Computed values

r2SCAN+rVV10 gives La2Si2O7(011) (P2_1/c) (distorted by relaxation) deposited on Pd(110) (Fm-3m) (remark: this method missed its lab check) an optical dielectric constant of the film along the surface normal of 3.26.
PET-OMAD-S (machine-learned potential) predicts that Sc2In3YN6 (C2/m) has a lowest optical-branch frequency at the BZ center (negative for an imaginary mode) of 104.9 1/cm, a lattice thermal conductivity (κxx + κyy + κzz)/3 at room temperature of 7.033 W m-1 K-1 and an average lattice thermal conductivity of the isotopically pure crystal at room temperature of 7.036 W m-1 K-1.
r2SCAN predicts that MgCdS2 (No. 160) (at p = 6 GPa) has a lowest optical-branch frequency at the BZ center (negative for an imaginary mode) of 51.83 1/cm, a lattice thermal conductivity (κxx + κyy + κzz)/3 at room temperature of 6.803 W m-1 K-1, a lattice thermal conductivity perpendicular to the c axis at room temperature of 7.741 W m-1 K-1, a c-axis κ_lat at room temperature of 4.927 W m-1 K-1 and an average lattice thermal conductivity of the isotopically pure crystal at room temperature of 6.925 W m-1 K-1.
BEEF-vdW, on RPBE's structures predicts that the (001) surface of Zr12Si8SeS3 (Pmm2) has an adsorption energy ΔE_O calculated with the BEEF-vdW functional of -0.54 eV.
r2SCAN gives NaScHfO4 (No. 26) a theoretical density of 6.11 g/cm³, an energy above the convex hull of competing phases of 10 meV/atom and an E_coh of 6.66 eV/atom.
r2SCAN+rVV10 gives Rb2BaSnSb2 (Pmc21) a mean Bader effective charge QB of Rb of 0.71 e, a mean Bader effective charge QB of Ba of 1.28 e, a mean Bader effective charge QB of Sn of -0.09 e and a mean Bader effective charge QB of Sb of -1.30 e.
r2SCAN gives orthorhombic calcium ferrate(IV) a magnetic moment of 0.00 μB per atom.
r2SCAN gives Sr3Ca12Mg (P4/mmm) (remark: metallic, and in good metals electrons carry most of the heat) a Pugh's ductility index (B/G) of 2.22, a longitudinal speed of sound of 3.84 km/s, a S-wave velocity VS of 2.04 km/s, a Debye-averaged speed of sound of 2.28 km/s, a Debye temp. of 192 K and a minimum lattice contribution to the thermal conductivity of 0.35 W m-1 K-1.
r2SCAN predicts that 2-MnP4 (P-1) (+2% biaxial strain in the (010) plane) has a theoretical bandgap of 0.61 eV. In the lab, unstrained MnP4 (monoclinic 8-layer (8L), C2/c) shows a band gap of 0.28 eV (single crystal, thermal gap, twice the resistivity activation energy, resistivity vs temperature).
r2SCAN predicts that Ba4Zr3TiO12 (No. 123) has a density-of-states mass of conduction electrons of 1.2 m_0, a CB effective density of states at room temperature of 3.5e+19 per cm³, a CB1–CB2 separation of 0.68 eV, a mh* of 3.3 m_0, a valence-band density-of-states effective mass of 9.9 m_0 and an effective density of states in the valence band at room temperature of 7.9e+20 per cm³.
r2SCAN with HSE06 band edges predicts that the point defect Mg(Li) in Li2SrGeS4 (No. 121) (remark: further charges may be stable) has a N_unpaired (q = +1) of 0.00 and a N_unpaired (q = 0) of 1.
r2SCAN gives RbFeNbSe3 (No. 11) a magnetic moment of 0.00 μB per atom.
r2SCAN predicts that Ra2NbF8 (No. 8) has an E_f of -3.75 eV/atom.
r2SCAN+rVV10 gives La2PS(110) (No. 123) (top layer La2PS, then La2PS) a specific surface energy of 0.83 J m-2.
r2SCAN+U shifted to the HSE06 gap predicts that NaFeP2O6F2 (No. 14) has an index of refraction at 44° to the a-axis for a wavelength of 589 nm of 1.65, a refractive index nb at 589 nm of 1.65 and a refractive index at 589 nm at 38° to the c axis of 1.66.
r2SCAN with HSE06 band edges gives the point defect In(Sr) in brownmillerite-type Sr2In2O5 (at the defect's most favorable μ limit) a midgap formation energy of 0.60 eV.
Boltzmann equation in PET-MAD, on a structure that the potential relaxed and DFT didn't predicts that Tl2BaTe2 (No. 166) (temperature: 300) has a relative coherence contribution to the lattice thermal conductivity at room temperature (BTE, machine-learned potential) of 14.00 %, a MLIP-BTE ratio of four-phonon to total scattering for heat-conducting modes at room temperature of 13.0 %, a cutoff MFP giving half of the total lattice thermal conductivity at room temperature by the BTE with a machine-learned force field of 5.8 nm, a κL along a at room temperature (MLIP, BTE) of 0.67 W m-1 K-1, a κph,b (300 K, MLIP + BTE) of 0.67 W m-1 K-1 and a lattice thermal conductivity along the c axis at room temperature (BTE, MLIP) of 0.53 W m-1 K-1.
r2SCAN with HSE06 band edges gives the point defect N(O) in tetracalcium trialuminate (No. 217) (24g position, fractional coordinates 0.14, 0.14, 0.41, growth environment where the defect forms most readily) a midgap formation energy of 2.33 eV.
r2SCAN gives Hf2ON2 (No. 1) an average electron effective mass of 0.75 m_0.
r2SCAN predicts that YPt5Sn2 (No. 71) has an interband imaginary permittivity ε″ at 3 eV of 14 and an interband imaginary permittivity ε″ at 5 eV of 7.9.
r2SCAN+rVV10 gives Sr2Sc2Bi2As (I4/mmm) a zz component of the Sr electric-field-gradient tensor in its principal axis system of -6.49 ×10²¹ V/m², an asymmetry parameter of the electric field gradient at Sr of 0.00, an absolute value of the nuclear quadrupole coupling constant of strontium of 47.9 MHz, a highest nuclear quadrupole resonance frequency of strontium of 7.98 MHz, a zz component of the Sc electric-field-gradient tensor in its principal axis system of -8.78 ×10²¹ V/m² and an asymmetry parameter of the electric field gradient at Sc of 0.30.
r2SCAN+rVV10 gives MgHg2Cd2Se5(1110) (No. 119) (top layer MgHg2Cd2Se5, then MgHg2Cd2Se5) a specific surface energy of 0.43 J m-2.
HSE12s predicts that HfZrCN (No. 99) has a theoretical bandgap of 0.00 eV.
optB88-vdW gives Ta3ReS6Se2 (No. 44) ((010) in-plane biaxial strain of +3%) a theoretical bandgap of 0.00 eV.
r2SCAN+rVV10 gives Mo(110) (Im-3m) deposited on Cu(110) (Fm-3m), lattice match 2 an ideal work of separation (W_sep) of 4.10 J m-2, a shortest film–substrate distance of 2.55 Å and a work function of Mo minus that of Cu of 0.278 eV.
r2SCAN gives La3RuZn (No. 2) a closest Zn–Zn contact distance of 2.66 Å and a La–Ru nearest-neighbor distance of 2.72 Å.
r2SCAN+rVV10 gives Cs2BeHfSe4 (Fddd) an energy above hull (E_hull) of 53 meV/atom, an E_coh of 4.27 eV/atom, a theoretical density of 4.74 g/cm³ and a formation energy E_f calculated with spin–orbit coupling (SOC) of -1.400 eV/atom.
PBEsol+D3(BJ) gives Cd5HgZn2S8 (P3m1) a theoretical Eg (direct) of 0.604 eV.
PET-MAD-S 1.6 (machine-learned potential) gives lithium azide (No. 140) a cell volume per atom of 10.6 Å^3/atom.
SG4 predicts that Mg3In2Ga3 (No. 71) has a cell volume per atom of 20.2 Å^3/atom.
r2SCAN+rVV10 gives C13H9IN2O2 (P-1) a splitting of the top two valence bands of 0.00 eV.
r2SCAN gives KV3O6(SeO3)2 (No. 173) a cell volume per atom of 14.0 Å^3/atom. When it is measured, the volume is 13.91 Å³/atom (298 K, diffraction).